DFT results

formula & space group & case & measured & functional & mean atomic volume [Å^3/atom] \\
\hline
GdAg2InO4 & P-3m1 & - & - & r²SCAN & 16 \\
catangasite (Ca$_3$Ga$_3$TaSi$_2$O$_{14}$) & - & - & volume = 12.34 Å³/atom (293 K, diffraction) & GGA-PBE & 13 \\
FeNi$_{14}$Zn intermetallic & Amm2, No. 38 & - & - & r²SCAN & 11 \\
indium gallium oxide (In$_2$Ga$_4$O$_9$) & P-3c1, No. 165 & - & - & r2SCAN+rVV10 & 11 \\
Mg$_2$Rh$_3$In intermetallic & Cmmm, No. 65 & - & - & r²SCAN & 15 \\
niobium selenide (NbSe$_2$) & Fmm2, No. 42 & - & NbSe2 (P-6m2): volume = 22.24 Å³/atom (diffraction) & r2SCAN+D3(BJ) & 22 \\
lithium yttrium bismuth sulfide (Li$_3$YBi$_2$S$_6$) & C2/m, No. 12 & - & - & r²SCAN & 21 \\
VSn$_2$ intermetallic & Fddd, No. 70 & - & volume = 20.24 Å³/atom (diffraction) & r²SCAN & 21 \\
Ni3Co3Te2O16 & Cm & - & - & r2SCAN+U & 10 \\
La$_2$PtCu intermetallic & Amm2, No. 38 & - & - & PET-OMat-S (machine-learned potential) & 25 \\
thallium magnesium fluoride (TlMgF$_3$) & Fd-3m, No. 227 & - & - & r²SCAN & 15 \\
TiRu$_2$RhAl$_2$ intermetallic & Cmmm, No. 65 & - & - & GGA-PBEsol & 13 \\
MnNi3Ga2 & P-3m1 & spins parallel & - & LDA & 11 \\
B$_6$N$_5$ & C2/m, No. 12 & - & - & r²SCAN & 10 \\
Ta$_2$TiCo$_9$ intermetallic & P-3m1, No. 164 & (0001) in-plane biaxial strain of +1.5% & - & HSE & 12 \\
hafnium vanadium selenide (Hf$_2$VSe$_6$) & R-3, No. 148 & - & - & r2SCAN+D3(BJ) & 23 \\